{"formula": "BaPt2Sb2", "sg": "C2/m", "xc": "r²SCAN", "DOS(EF) (with SOC) [per eV per atom]": 0.49}
{"formula": "MgB2", "sg": "Cmmm", "lab value": "MgB2 (P6/mmm): superconducting temperature = 39 K (by resistivity and magnetic susceptibility, on a polycrystal)", "xc": "isotropic Eliashberg theory in r²SCAN", "superconducting Tc within the isotropic approximation to Eliashberg theory [K]": 2.9}
{"formula": "Ta2NbMoB4", "sg": "Amm2", "xc": "r²SCAN", "Vzz(Ta) [×10²¹ V/m²]": 4.10, "EFG asymmetry parameter η at the Ta site": 0.39, "magnitude of CQ(Ta) [MHz]": 314, "position of the highest-frequency peak in the tantalum NQR spectrum [MHz]": 66.3, "Vzz(Nb) [×10²¹ V/m²]": -2.23, "EFG asymmetry parameter η at the Nb site": 0.41}
{"formula": "Sr2BN2F", "sg": "Pnma", "case": "valence-band holes", "xc": "r²SCAN + spin-orbit coupling", "S (600 K, doping 1e+18 cm⁻³) [μV/K]": 632, "S (600 K, doping 1e+19 cm⁻³) [μV/K]": 434, "S (600 K, doping 1e+20 cm⁻³) [μV/K]": 240, "S (600 K, doping 1e+21 cm⁻³) [μV/K]": 77}
{"formula": "Ti2RhPd", "sg": "P4/mmm", "xc": "r²SCAN", "C_abs/V of a small sphere in water (400–700 nm) [μm²/μm³]": 14, "C_abs/V of a small sphere in water (700–1350 nm) [μm²/μm³]": 4.6}
{"formula": "NiRhO4", "sg": "P2/m", "xc": "r²SCAN+U", "ε″ (interband, 0.5 eV)": 15, "ε″ (interband, 0.75 eV)": 22, "ε″ (interband, 1 eV)": 22, "ε″ (interband, 1.25 eV)": 21, "ε″ (interband, 1.5 eV)": 17, "ε″ (interband, 2 eV)": 10}
{"formula": "Ta5Au", "sg": "Cmmm", "xc": "r²SCAN", "remark": "metallic, and in good metals electrons carry most of the heat", "ratio of bulk modulus to shear modulus": 3.43, "longitudinal acoustic velocity [km s⁻¹]": 4.12, "vt [km s⁻¹]": 1.89, "Debye velocity [km s⁻¹]": 2.13, "Debye temp. [K]": 242, "lower limit of lattice thermal conductivity [W/mK]": 0.64}
{"formula": "ordered Sn0.5Ge0.5Te", "sg": "R3m", "xc": "HSE", "theoretical min. direct gap [eV]": 1.06}
{"formula": "antiperovskite Fe3RhN", "xc": "r²SCAN", "partial DOS of Fe 3d states at EF per eV and Fe atom": 0.82, "partial DOS of Rh 4d states at EF per eV and Rh atom": 0.38, "partial DOS of N 2p states at EF per eV and N atom": 0.10}
{"formula": "AlVTe2O8", "sg": "P21/c", "lab value": "band gap = 2.9 eV (UV-vis diffuse reflectance)", "xc": "r²SCAN+D4", "theoretical energy gap [eV]": 2.98}
{"formula": "AuTaWTe5", "sg": "C2/m", "xc": "r²SCAN+rVV10", "V/N [Å3/atom]": 26.4}
{"formula": "CoAg2Ni6Cu6", "sg": "Fmm2", "xc": "GGA-PBEsol", "D(E) averaged from about 0.4 eV below to about 0.4 eV above EF [states/eV per atom]": 0.991, "electron spin polarization in an energy window around EF [%]": -52.72, "highest spin magnetic moment among all atomic sites [μB]": 1.683, "CoNi2Cu2–AgNi2Cu2 mixing energy (I4mm endmembers as reference) [meV/atom]": 39.47}
{"formula": "FeSn(PO4)2", "sg": "P21/m", "xc": "r²SCAN+U shifted to the HSE06 gap", "RI at 589 nm (along b)": 1.75, "refractive index (589 nm, 40° from c)": 1.76, "refractive index at 589 nm for light polarized at 39° to a": 1.78}
{"formula": "brannerite-type CdV2O6", "sg": "C2/m", "xc": "HSE", "theoretical min. direct gap [eV]": 3.75, "bandgap calculated with spin–orbit coupling (SOC) [eV]": 3.68}
{"formula": "RbLiOs2O8", "sg": "C2/m", "xc": "r²SCAN shifted to the HSE06 gap", "refractive index at 589 nm for light polarized at 28° to a": 1.91, "refractive index at 589 nm for light polarized at 42° to b": 2.03, "refractive index at 589 nm for light polarized at 48° to b": 2.08}
{"formula": "LaIrSbO6", "sg": "P312", "xc": "SCAN", "theoretical energy gap [eV]": 0.00}
{"formula": "Mn3Sn2", "sg": "Pnma", "case": "(001) plane strained biaxially by -2.25%, remaining dimensions unchanged", "xc": "GGA-PBEsol", "average nearest-neighbor distance ⟨dNN⟩ [Å]": 2.521, "shortest Sn–neighbor distance in the first coordination shell [Å]": 2.554, "distance from Sn to its farthest first-shell neighbor [Å]": 3.089}
{"formula": "Bi3SbTe6", "sg": "R-3m", "case": "substitutional As impurity at the Te site (As(Te)), Wyckoff position 6c at (0, 0, 0.21)", "xc": "r²SCAN+rVV10 with HSE06 band edges", "charge-state transition level (0/−) referenced to the VBM [eV]": 0.00, "charge-state transition level (0/−) under the CBM [eV]": 0.71}
{"formula": "Sc3CuAl3Sn2", "sg": "P-62m", "xc": "r²SCAN", "ε″ (interband, 0.5 eV)": 22, "ε″ (interband, 0.75 eV)": 15, "ε″ (interband, 1 eV)": 27, "ε″ (interband, 1.25 eV)": 25, "ε″ (interband, 1.5 eV)": 27, "ε″ (interband, 2 eV)": 24}
{"formula": "BaErFe4O7", "sg": "C2", "xc": "r²SCAN+U", "effective mass of holes at 17° to the ab-plane normal [m_0]": 4.2, "valence-band hole effective mass at an angle of 17° to a [m_0]": 5.8, "m*h,b [m_0]": 7.8}
{"formula": "Sc2Zr3Co2", "sg": "C2/m", "xc": "r²SCAN", "elastic tensor component C11 [GPa]": 134, "elastic tensor component C12 [GPa]": 62.2, "elastic tensor component C13 [GPa]": 63.1, "elastic tensor component C22 [GPa]": 154, "elastic tensor component C23 [GPa]": 62.3, "elastic tensor component C33 [GPa]": 141}
{"formula": "CaLa2Sb2", "sg": "P4/mbm", "xc": "r²SCAN+rVV10", "N(EF) [per eV per atom]": 0.30}
{"formula": "L12 Pu3Ga (111) surface", "case": "d_slab = 7.7 Å", "xc": "LDA", "remark": "not the ground state", "D(E) averaged from about 0.2 eV below to about 0.2 eV above EF [states/eV per atom]": 3.863, "electron spin polarization in an energy window around EF [%]": 69.32}
{"formula": "Pr3ErO6", "sg": "Ia-3", "xc": "r²SCAN", "formation enthalpy [eV per atom]": -3.66}
{"formula": "B", "sg": "Pnnm", "lab value": "B (β-rhombohedral, R-3m): static permittivity = 11.55 (DC)", "xc": "r²SCAN", "εs": 13.5}
{"formula": "Y5BiTe5", "sg": "C2/m", "xc": "r²SCAN+rVV10", "remark": "metallic, and in good metals electrons carry most of the heat", "ratio of bulk modulus to shear modulus": 1.61, "longitudinal acoustic velocity [km s⁻¹]": 3.95, "vt [km s⁻¹]": 2.30, "Debye velocity [km s⁻¹]": 2.55, "Debye temp. [K]": 240, "lower limit of lattice thermal conductivity [W/mK]": 0.48}
{"formula": "FrPd2F5", "sg": "Imma", "xc": "r²SCAN", "hole effective mass along [100] [m_0]": 0.54, "hole effective mass along c [m_0]": 14, "m*h,b [m_0]": 22}
{"formula": "BiGaTeO6", "sg": "P312", "xc": "r²SCAN shifted to the HSE06 gap + spin-orbit coupling", "ordinary refractive index at 589 nm": 2.23, "n (E ∥ c, λ = 589 nm)": 2.26}
{"formula": "Na2CaHfTe4", "sg": "P2/m", "case": "at a pressure of 8 GPa", "xc": "rev-vdW-DF2", "V/N [Å3/atom]": 25.3}
{"formula": "a-Si0.92Ba0.08OxNy (N/(N+O) = 0.66)", "xc": "r²SCAN", "remark": "a learned potential made the glass", "ε(0)": 7.784}
{"formula": "CaTiGa", "sg": "P4/nmm", "case": "at the lattice parameters of CaScGa", "xc": "GGA-PBEsol", "phonon-induced electrical resistivity parallel to the basal plane at 300 K [μΩ cm]": 39.90, "phonon-limited resistivity along the c axis at 300 K [μΩ cm]": 96.97, "λ": 0.218, "electron mean free path λ (300 K) [nm]": 6.169}
{"formula": "Cu2ZnSnS4", "sg": "Fmm2", "lab value": "Cu2ZnSnS4 (I-4): volume = 20.02 Å³/atom (293 K, diffraction)", "xc": "r²SCAN", "V/N [Å3/atom]": 19.8}